Computed values

Formula, Space group, Method, Result, measured
Ca5Si3F, I4/mcm, DFT-HSE06, largest magnitude of the magnetisation integrated over one Si-centred atomic sphere 0.11 μ_B, -
Cd2NiPaO6, C2/m, DFT-HSE06, largest magnitude of the magnetisation integrated over one Ni-centred atomic sphere 0.91 μ_B, -
CaNF, C2/m, DFT-HSE06, largest magnitude of the magnetisation integrated over one N-centred atomic sphere 0.34 μ_B, -
TlMnNpCl6, P-31c, DFT-HSE06, largest magnitude of the magnetisation integrated over one Mn-centred atomic sphere 4.50 μ_B; largest magnitude of the magnetisation integrated over one Np-centred atomic sphere 3.69 μ_B, -
FeWO4, Cmmm, DFT-HSE06, largest magnitude of the magnetisation integrated over one Fe-centred atomic sphere 4.04 μ_B; largest magnitude of the magnetisation integrated over one W-centred atomic sphere 0.43 μ_B; largest magnitude of the magnetisation integrated over one O-centred atomic sphere 0.13 μ_B, "FeWO4 (P2/c): ordered moment 4.75 μB (for Fe, at 30 K, by neutron diffraction, on a powder)"
La3RhSi3, C2/m, DFT-HSE06, largest magnitude of the magnetisation integrated over one La-centred atomic sphere 0.18 μ_B, -
FeAmI6, C2/m, DFT-HSE06, largest magnitude of the magnetisation integrated over one Am-centred atomic sphere 5.90 μ_B; largest magnitude of the magnetisation integrated over one Fe-centred atomic sphere 3.97 μ_B; largest magnitude of the magnetisation integrated over one I-centred atomic sphere 0.14 μ_B, -
Na4GaCr3O8, R-3m, DFT-HSE06, largest magnitude of the magnetisation integrated over one Cr-centred atomic sphere 2.49 μ_B, -